Formula	Space group	Case	observed	Theory	Remark	Result
Sb2O2ICl	Cm, monoclinic	-	-	r2SCAN+rVV10	-	density 5.31 g/cm³; cohesive energy 3.47 eV/atom
ScTa4N5	I4/m, tetragonal	-	-	DFT-r2SCAN	-	energy of formation -1.32 eV per atom
hcp Zn	-	-	highest zone-centre phonon = 4.57 THz (hcp, 80 K, Γ3+ mode)	PET-OMAD-S (machine-learned potential)	without LO-TO splitting	top optical phonon 162 cm⁻¹
CaTa3H6	P-4m2, tetragonal	-	-	DFT-r2SCAN	-	density 9.96 g/cm³; energy above competing phases 58 meV/atom; cohesive energy 4.28 eV/atom; states at Fermi level 0.15 per eV per atom
Zr2TiTc2	I4/mmm	-	-	DFT-r2SCAN	-	logarithmic mean energy of the phonons that couple in r2SCAN 13.4 meV; London penetration depth without defects in r2SCAN 73 nm; coherence length without defects in r2SCAN 7 nm; spread of the superconducting gap over the Fermi surface in r2SCAN 68 %; product of λ and the phonons' mean square energy in r2SCAN 417 meV²; depairing current density without defects 282 MA/cm²
LiMnCrF6	P2/c, monoclinic	-	-	DFT-PBE	-	energy of formation -2.59 eV per atom
NaHg	Cmmm, orthorhombic	wavelength: 800, thickness: 10	-	DFT-PBEsol	-	least plasma energy over polarisations 5.45 eV; ratio of the second-greatest to the greatest of the three principal plasma energies 0.89; width of the clear window above the lowest plasmon 0.03 eV; reflectance at 800 nm 90 %; plasmonic quality −ε1/ε2 at 800 nm 4.07; lightness L* 79
Hf3VN4	Pm-3m, cubic	-	-	DFT-PBE	not the ground state; doubtful: it includes the strain energy of another functional's geometry	energy of formation -1.74 eV per atom
10 nm film of Al9Ga11In16N36 doped with barium	-	-	-	VASP (HSE06 on PBE+U geometries)	-	level above the valence edge 1.172 eV; log10 of the SRH lifetime -8.48 s; log10 of the internal quantum efficiency at 10 A/cm² -0.0479 %
Li5MgSiP	P-6m2, hexagonal	-	-	DFT-r2SCAN	-	volume 16.6 Å³ per atom
VNbO4(100) slab	I-4m2, tetragonal	film thickness 7.8 Å	-	DFT-PBEsol	-	net moment 0.33 μB per atom
AcRhSi	P4/nmm	-	-	r2SCAN+rVV10	-	volume 24.4 Å³ per atom
Ni3MnCl8	P2/m, monoclinic	-	-	r2SCAN+U	the magnetic order is undecided	net moment 0.00 μB per atom
AlBNAs	R3m, rhombohedral	-	-	SCAN	-	lowest optical phonon at the zone centre (negative if imaginary) 181.3 cm⁻¹
Sc3PtGa3Ge2	P-62m, hexagonal	-	-	DFT-r2SCAN	-	net moment 0.00 μB per atom
MgSnGeO5	C2/c, monoclinic	-	-	a calculation of effective masses (r2SCAN on HSE06's structure, without spin-orbit coupling)	-	hole mass in the lightest direction 2.05 mₑ; hole mass in the heaviest direction 21.35 mₑ; holes' distance to the next band at their edge 0.50 eV; electrons' least distance to the next band, among the states near their edge 3.13 eV; holes' least distance to the next band, among the states near their edge 0.13 eV
Hf2NbCN2	P3m1, trigonal	-	-	DFT-PBEsol	-	lattice constant a 3.184 Å; lattice constant c 7.758 Å; density 11.94 g/cm³; mean distance to the nearest neighbour 2.221 Å
NaTl4ScO4	I-4, tetragonal	-	-	DFT-r2SCAN	-	volume 21.2 Å³ per atom
Tc2BeB	Amm2, orthorhombic	-	-	DFT-PBE	-	energy of formation -0.32 eV per atom
antifluorite Li2S	Fm-3m	-	-	GW (G0W0@PBEsol)	-	calculated band gap 4.92 eV
LiMgAs	P4/nmm, tetragonal	-	-	DFT-HSE06	-	calculated band gap 0.00 eV
CuAl2-type Zr2Fe	-	-	-	DFT-r2SCAN	-	energy of formation 0.01 eV per atom
HfTiO4	I-4m2, tetragonal	+1% biaxial strain parallel to (001)	-	DFT-HSE06	-	calculated smallest direct gap 4.025 eV
KCO3	P21/c, monoclinic	-	-	DFT-r2SCAN	-	density 2.09 g/cm³; cohesive energy 4.93 eV/atom
Li2MnSn	P4/nmm, tetragonal	-	-	DFT-r2SCAN	-	volume 17.3 Å³ per atom
Ba3Ac2Sb2Se3	R3m	compare: mixture	-	RPBE against the same mixture	-	energy in RPBE above the mixture of its competing phases 40 meV per atom
CsCl-type MgY	-	-	volume = 27.65 Å³/atom (diffraction)	DFT-r2SCAN	-	volume 27.8 Å³ per atom
Mn2ScO5(OH)	Cm, monoclinic	-	-	DFT-r2SCAN	-	energy of formation -2.35 eV per atom
K2FeAs2	Ibam, orthorhombic	-	-	DFT-r2SCAN	-	largest atomic moment 2.77 μB; magnetisation 0.00 T; size of the spin polarisation at Fermi level 0.0 %; lead of parallel spins over the best other order -212 meV per magnetic atom
Si2SbAsTe5	P3m1, trigonal	P3m1 configuration, 10% heteroatomic pairs	-	DFT-r2SCAN	-	calculated band gap 0.00 eV
RbPbBr3	Pnma	-	-	r2SCAN+rVV10	-	volume 34.6 Å³ per atom
CoP2	P21/c, monoclinic	-	-	DFT-PBE	-	volume 13.1 Å³ per atom